Simulation summary

| compound | space group | system | functional | computed band gap E_g [eV] | measured |
|---|---|---|---|---|---|
| CrB-type NiB | - | at p = 3 GPa | revPBE | 0.00 | NiB (Cmcm) at ambient pressure: band gap = 0 eV (metallic, no gap) |
| CrTaO4 | P2_1/c, #14 | - | r²SCAN+U | 2.18 | CrTaO4 (alloy, P42/mnm): band gap = 2.82 eV (UV-vis diffuse reflectance) |
| ZrCl4 | P21/c | - | r²SCAN+D4 | 2.56 | - |
| CaCo2Sb2 | P4/nmm, #129 | - | DFT-PBE | 0.00 | - |
| Fe3In | Pm-3m, #221 | in the unit cell of Pt3In | PW91 | 0.00 | - |
| GeSiC2 | P-4m2, #115 | (100) plane strained biaxially by +2% | mBJ | 2.17 | - |
| Na2PtH2 | I4/mmm, #139 | - | DFT-r2SCAN | 0.00 | - |
| SnAsBr | P3m1 | - | r²SCAN+rVV10 | 0.51 | - |
| Tl4PbTe3 | R-3m | - | DFT-HSE06 | 0.44 | Tl4PbTe3 (tetragonal, I4/mcm): band gap = 0.19 eV (single crystal, ellipsometry / UV-vis diffuse reflectance) |
| NaLiS | F-43m, #216 | - | PBE0@PBE | 4.85 | - |
| β-LiAl | - | uniaxial strain ∥ [110]: -1% | DFT-r2SCAN | 0.00 | unstrained LiAl (NaTl type, Fd-3m): band gap = 0 eV (metallic, no gap) |
| YTaSe4 | P2/c, #13 | - | HSE06@PBE | 1.36 | - |
| KCd4SbP2 | R-3m, #166 | - | DFT-HSE06 | 0.40 | - |
| Al2BP3 | I-4m2, #119 | +1% [100] uniaxial strain, lateral dimensions fixed | DFT-r2SCAN | 1.05 | - |
| Y4RuCd | F-43m, #216 | - | DFT-r2SCAN | 0.00 | - |
| PdTa2Se6 | C2/m | - | DFT-HSE06 | 0.00 | band gap = 0 eV (a metal, no gap) |
| Ba3Ti3O6(BO3)2 | P-62m, #189 | - | G0W0 with spin-orbit coupling | 4.13 | - |
| CsHgAs | Cmcm | - | r²SCAN+rVV10 | 0.61 | - |
| Li4BN2(N3) | Cmmm, #65 | - | DFT-HSE06 | 3.42 | - |
| Na2CuSb | Cmcm, #63 | - | HSEsol | 1.00 | - |
| AlGaO3 | R3c | - | HSE06@PBE | 5.69 | AlGaO3 (alloy, R-3c): band gap = 6.45 eV (film, XPS energy-loss onset) |
| LiMg2AlS4 | Pmn2_1, #31 | - | DFT-HSE06 | 4.95 | - |
| CdRh2O4 | Fd-3m, #227 | - | an optimally tuned hybrid with spin-orbit coupling | 2.38 | - |
| Rb3EuO3 | C2/m, #12 | - | DFT-r2SCAN | 0.38 | - |